{"compound": "monoclinic YMoN3", "space_group": "P2_1/m, No. 11", "method": "PBEsol", "remark": "doubtful", "directionally averaged hole effective mass (harmonic mean) [m_0]": 0.718}
{"compound": "monoclinic C6H18N4O4", "space_group": "P2_1/c, No. 14", "method": "r2SCAN+rVV10", "average Bader volume of C [Å^3]": 6.6, "average Bader volume of H [Å^3]": 4.4, "average Bader volume of O [Å^3]": 15.9, "average Bader volume of N [Å^3]": 17.2}
{"compound": "trigonal NaAc3Co2O9", "space_group": "P321, No. 150", "method": "r2SCAN+U", "hole effective mass in the ab plane [m_0]": 2.6, "c-axis hole effective mass [m_0]": 9.6}
{"compound": "In4Sn3O12", "space_group": "P1", "system": "O vacancy, site 1a at 0.57 0.1 0.46, in the growth that favours it most", "method": "r2SCAN with HSE06 band edges", "remark": "further charges may be stable", "defect formation energy ΔHD,q (q = +2, EF = EV) [eV]": -4.74, "defect formation energy ΔHD,q (q = +1, EF = EV) [eV]": -2.03, "defect formation energy ΔHD,q (q = 0, EF = EV) [eV]": 0.71}
{"compound": "tetragonal ordered RbCaSb0.5P0.5", "space_group": "P4mm, No. 99", "method": "r2SCAN+rVV10", "E_hull [meV/atom]": 18, "cohesive energy [eV/atom]": 3.04, "D_calc [g/cm^3]": 3.08, "E_form (SOC) [eV/atom]": -0.965}
{"compound": "orthorhombic BaBiO2I", "space_group": "Cmcm, No. 63", "method": "r2SCAN", "Bader partial charge averaged over Ba sites [e]": 1.57, "Bader partial charge averaged over Bi sites [e]": 1.78, "Bader partial charge averaged over O sites [e]": -1.29, "Bader partial charge averaged over I sites [e]": -0.76}
{"compound": "NpNi2Si2", "space_group": "I4/mmm", "method": "mBEEF", "N(E) within ~0.4 eV of EF [states/eV per atom]": 1.146, "maximum site-projected spin moment [μB]": 3.597}
{"compound": "orthorhombic ZrAg3In", "space_group": "Cmcm, No. 63", "method": "r2SCAN", "E_f [eV/atom]": -0.10}
{"compound": "orthorhombic Ge2N2O", "space_group": "Cmc2_1, No. 36", "system": "(001) in-plane biaxial strain of +1.6%, no out-of-plane cell relaxation", "method": "PBEsol", "softest optical mode frequency at q = 0 (negative if unstable) [1/cm]": 137.4, "mean electronic dielectric constant ε∞": 4.164, "long-wavelength refractive index n∞ averaged over polarisation directions": 2.041, "lab value": "Ge2N2O (phase not stated): refractive index = 1.8 (film, GeO2 layer nitrided by long ammonia anneal)"}
{"compound": "monoclinic LaCd3(CN2)2F5", "space_group": "Cm, No. 8", "method": "HSE06", "computed band gap Eg [eV]": 3.55}
{"compound": "NaGaS2", "space_group": "I4/mcm", "method": "r2SCAN", "directionally averaged hole effective mass (harmonic mean) [m_0]": 0.890, "Γ-point frequency of the computational cell's topmost phonon branch [1/cm]": 391.2}
{"compound": "Y4Ni3Bi8", "space_group": "P-4m2", "method": "r2SCAN+rVV10", "plasma frequency ωp [eV]": 3.94, "vF,rms [×10⁵ m/s]": 5.29, "ρ0λ product [×10⁻¹⁶ Ω m²]": 18.8, "min. plasma freq. [eV]": 1.61, "plasma frequency along the direction where it is highest [eV]": 4.69, "resistivity × MFP along the best axis [×10⁻¹⁶ Ω m²]": 13.5}
{"compound": "W5Mo4", "system": "thin film exposing the (100) face, ~9 Å thick, outermost W replaced by Ru", "method": "HSEsol+SOC", "workfunction [eV]": 4.01}
{"compound": "monoclinic HfV2F8", "space_group": "C2/m, No. 12", "system": "T/K = 300", "method": "r2SCAN+U", "phononic part of the thermal conductivity [W m-1 K-1]": 4.9, "isotope-pure lattice thermal conductivity (LTC) [W m-1 K-1]": 4.9, "lattice thermal conductivity at a grain size of 100 nm [W m-1 K-1]": 3.7, "thermal diffusivity of the lattice [mm²/s]": 1.9, "CV/V [MJ/(m³ K)]": 2.64, "heat-capacity-weighted anharmonic linewidth (% of frequency)": 2.8}
{"compound": "cubic ordered ZnTe0.75Se0.25", "space_group": "P-43m, No. 215", "system": "antisite selenium on the zinc sublattice (SeZn)", "method": "r2SCAN+rVV10 with HSE06 band edges", "emission linewidth at 300 K for hole capture by the -2 charge state [eV]": 0.42}
{"compound": "hexagonal MnV3S6", "space_group": "P6_322, No. 182", "method": "r2SCAN", "number of 3d electrons per manganese atom in filled states": 5.3, "occupied Mn 3d band centre relative to EF [eV]": -3.35, "number of 3d electrons per vanadium atom in filled states": 3.9, "occupied V 3d band centre relative to EF [eV]": -2.43, "number of 3p electrons per sulfur atom in filled states": 4.6, "occupied S 3p band centre relative to EF [eV]": -3.87}
{"compound": "tetragonal Gd2Re3Si5", "space_group": "P4/mnc, No. 128", "method": "r2SCAN", "Vzz(Gd) [×10²¹ V/m²]": 12.7, "EFG asymmetry (Gd)": 0.25, "absolute value of eQV_zz/h at the gadolinium nucleus [MHz]": 390, "highest zero-field quadrupole resonance frequency of the Gd nuclei [MHz]": 197}
{"compound": "monoclinic CaTiF5", "space_group": "P2_1/c, No. 14", "method": "r2SCAN+U", "volume per atom [A^3/atom]": 14.7, "lab value": "CaTiF5 (C2/c): volume = 14.94 Å³/atom (293 K, diffraction)"}
{"compound": "rhombohedral CaPuO4", "space_group": "R-3m, No. 166", "method": "r2SCAN", "hole effective mass in the ab plane [m_0]": 1.6, "c-axis hole effective mass [m_0]": 2.9}
{"compound": "V2MoMn", "system": "thin film exposing the (110) face, ~8 Å thick, outermost Mn replaced by Co", "method": "r2SCAN", "remark": "doubtful", "N(E) within ~0.2 eV of EF [states/eV per atom]": 0.932}
{"compound": "SC16 GaAs", "space_group": "Pa-3, No. 205", "system": "(111) biaxial strain, ε = +2.25%", "method": "CHGNet 0.3.0+D3(BJ) (machine-learned potential)", "remark": "without LO-TO splitting", "top zone-centre optical mode [1/cm]": 188, "lab value": "unstrained GaAs (F-43m): highest zone-centre phonon = 268.2 cm⁻¹ (far-infrared ellipsometry)"}
{"compound": "orthorhombic Ba2InAlO5", "space_group": "Imma, No. 74", "method": "r2SCAN shifted to the HSE06 gap", "na(589 nm)": 1.93, "n (E ∥ b, λ = 589 nm)": 1.92, "c-axis refractive index at 589 nm": 1.95}
{"compound": "orthorhombic CuGaCl4", "space_group": "Pna2_1, No. 33", "method": "r2SCAN", "volume per atom [A^3/atom]": 25.4, "lab value": "CuGaCl4 (P-42c): volume = 24.90 Å³/atom (288 K, diffraction)"}
{"compound": "monoclinic C9H12N2O4", "space_group": "P2_1, No. 4", "method": "r2SCAN+rVV10", "number of 2p electrons per nitrogen atom in filled states": 2.8, "occupied N 2p band centre relative to the VBM [eV]": -4.94}
{"compound": "tetragonal IrAl4Ge", "space_group": "I4_1/amd, No. 141", "method": "r2SCAN", "phonon energy at which the cumulative resistivity at 77 K reaches 50% of its total [meV]": 13}
{"compound": "hexagonal Ti4Al3", "space_group": "P6/mmm, No. 191", "method": "EAM (force field)", "remark": "doubtful: it relaxed to a cell whose proportions differ from the given one's by over 8%", "softest optical mode frequency at q = 0 (negative if unstable) [1/cm]": 141.6}
{"compound": "BaGe4O9", "space_group": "P321", "system": "C on O's site, site 6g at 0.25 0.51 0.33, in the growth that favours it most", "method": "r2SCAN with HSE06 band edges", "remark": "further charges may be stable; The perfect crystal gains by a distortion that a defect or a carrier set off in another calculation, so it is probably unstable at 0 K, and these numbers are for the undistorted form", "defect formation energy ΔHD,q (q = -2, EF = EV) [eV]": 12.57}
{"compound": "tetragonal ScPt3Zn2", "space_group": "P4/mmm, No. 123", "method": "r2SCAN", "absorptive part ε2 of the interband dielectric function averaged from 800 to 2500 nm": 36}
{"compound": "orthorhombic Ca4Cu3Ga", "space_group": "Amm2, No. 38", "method": "r2SCAN", "volume per atom [A^3/atom]": 24.4}
{"compound": "cubic Nb6VSn", "space_group": "Pm-3, No. 200", "method": "r2SCAN", "density of states at the Fermi energy including spin-orbit interaction [per eV per atom]": 0.69}
{"compound": "rhombohedral GaAlO3", "space_group": "R32, No. 155", "system": "neutral gallium monovacancy (VGa), Ga-rich conditions", "method": "r2SCAN", "formation energy before relaxation [eV]": 10.83, "net magnetic moment change Δμ [μB]": 3}
{"compound": "Cu3N", "space_group": "P6322", "system": "on the lattice of Ni3N", "method": "r2SCAN", "softest optical mode frequency at q = 0 (negative if unstable) [1/cm]": -47.56}